| Crystal | Space group | System | Theory | Remark | Result | experimental value |
|---|---|---|---|---|---|---|
| orthorhombic metaboric acid (H3B3O6) | - | - | r2SCAN+rVV10 | - | atomic volume 9 Å³ per atom | volume 10.17 Å³/atom (diffraction) |
| BaZn2Ni | R3m | - | DFT-LDA | - | atomic volume 20 Å³ per atom | - |
| CaRuO3 | R-3 | - | r2SCAN meta-GGA | - | magnetization M 0.0 Bohr magnetons per atom | - |
| Sr3Fe2GaO9 | P-3m1 | - | HSE06 hybrid DFT | - | magnitude of the largest Fe magnetic moment within atomic spheres 3.27 Bohr magnetons | - |
| AgScGeS3 | Pnma | - | r2SCAN shifted to the HSE06 gap | - | n(0) 2.92; high-frequency dielectric constant 8.55; real part of the complex refractive index at 589 nm 3.50; birefringence Δn at long wavelengths 0.188; birefringence value (Δn) at λ = 589 nm 0.623; lowest photon energy with direct absorption coefficient α_dir ≥ 1 μm⁻¹ 2.08 eV | - |
| Sc2WN4 | Cmcm | - | r2SCAN meta-GGA | - | density 6.32 g/cm³; cohesive energy 6.40 eV per atom | - |
| HfSiO4 | - | N migration by the vacancy mechanism, zircon-type, on O's site, paired with a vacancy of O, charge +1 | HSE06 hybrid DFT | In r2SCAN a form with the empty site further from the guest, or the host further rearranged, lies up to 0.4 eV below the lowest compact form; this method missed its lab check | [1 0 0] migration barrier 2.19 eV | - |
| Cr4CoIr3 | I4/mmm | - | r2SCAN meta-GGA | - | size of the Co NMR quadrupolar coupling C_Q 38.1 MHz; highest zero-field quadrupole resonance frequency of the Co nuclei 8.08 MHz | - |
| Nb14WPd | Cmmm | - | r2SCAN meta-GGA | - | N(E_F) 0.94 per eV per atom | - |
| Cu4TiTeSe3 | R3m | temperature: 300 | r2SCAN meta-GGA | - | κ_L along the highest-κ direction at 300 K (r2SCAN, BTE) 3.36 W/m-K; isotopically pure average lattice thermal conductivity at 300 K (r2SCAN, BTE) 3.32 W/m-K; τ_4ph⁻¹/τ_tot⁻¹ for heat-carrying modes (r2SCAN-BTE, T = 300 K) 11.5 %; phonon mean free path at 50% cumulative lattice thermal conductivity at 300 K (BTE, r2SCAN) 117.8 nm; κ_lat along the a axis at 300 K from the phonon Boltzmann equation in r2SCAN 3.36 W/m-K; lattice thermal conductivity along the b axis at 300 K (BTE, r2SCAN) 3.36 W/m-K | - |
| HfRh5Al4 | P4/mmm | - | r2SCAN meta-GGA | - | lightness in the CIE L*a*b* color space 76; a* 3; CIELAB yellow-blue coordinate b* 5; CIELAB chroma 6 | - |
| C10H8MnN6O4S2 | P-1 | - | r2SCAN+rVV10 | - | exfoliation energy per unit area 22.6 meV/Å^2; exfoliation energy 49 meV/atom; exfoliation energy of the unrelaxed monolayer 29.6 meV/Å^2; ionization potential (IP) of the isolated layer 5.00 eV | - |
| Ag6Si2O7 | P2/c | +1.5% uniaxial strain along [010] | PET-MAD-S 1.6 (machine-learned potential) | - | E_strain 0.499 meV/atom; stress along the uniaxial loading direction (positive for tension) 0.728 GPa | - |
| AgZn2BO4 | I-42m | - | r2SCAN meta-GGA | - | effective mass of electrons 0.31 m0 | - |
| CsFePaO5 | C2/c | - | r2SCAN+U | - | conduction-band density-of-states effective mass 0.94 m0; effective density of states for electrons at T = 300 K 2.3e+19 per cm³; ΔE to next CB (same spin) 0.47 eV; m_h* 2.7 m0; hole density-of-states effective mass 3.3 m0; effective density of states for holes at T = 300 K 1.5e+20 per cm³ | - |
| Pb2OF2 | P4_2/nmc | - | r2SCAN meta-GGA | - | modulus of rigidity (G) 18.3 GPa; E-modulus 46.5 GPa; Poisson's ratio 0.27; density 8.08 g/cm³; bulk modulus (K) 33.1 GPa; universal anisotropy factor A_U 0.48 | density 8.16 g/cm³ (single crystal, measured density) |
| ilmenite-type CaSnO3 | - | -4.5% (0001) biaxial strain | HSE06 hybrid DFT | - | effective mass of electrons 0.39 m0 | - |
| ferroelectric orthorhombic HfO2(110)/monoclinic As2Se3(010) stack | - | - | r2SCAN+rVV10 | - | work per unit area to separate the interface into two free surfaces 0.46 J/m^2; shortest film–substrate distance 2.62 Å; interfacial dipole energy 0.05 eV | - |
| MnPt14Ga | Amm2 | - | r2SCAN meta-GGA | - | minimum platinum–gallium bond distance d_min 2.66 Å; minimum manganese–platinum bond distance d_min 2.67 Å; nearest-neighbour Pt–Pt distance 2.72 Å | - |
| Y4Ir7Si6 | Im-3m | - | r2SCAN meta-GGA | - | ε_2^inter(3 eV) 17; ε_2^inter(5 eV) 11 | - |
| Ca4ZnO5 | R-3m | - | r2SCAN+rVV10 | - | formation energy from the elements -2.9 eV per atom | - |
| Sr3YMg4 | P4/mmm | - | r2SCAN meta-GGA | - | modulus of rigidity (G) 15.1 GPa; E-modulus 37.5 GPa; Poisson's ratio 0.25; density 2.72 g/cm³; bulk modulus (K) 24.6 GPa; universal anisotropy factor A_U 2.1 | - |
| Pd5SnSe | P4/mmm | - | HSE06 hybrid DFT | - | calculated bandgap 0.0 eV | - |
| V2Pd2C | R-3m | B_i⁰, 35 atoms/cell | MGGAC | - | density of states within about 0.4 eV of the Fermi energy 0.805 states/eV per atom | - |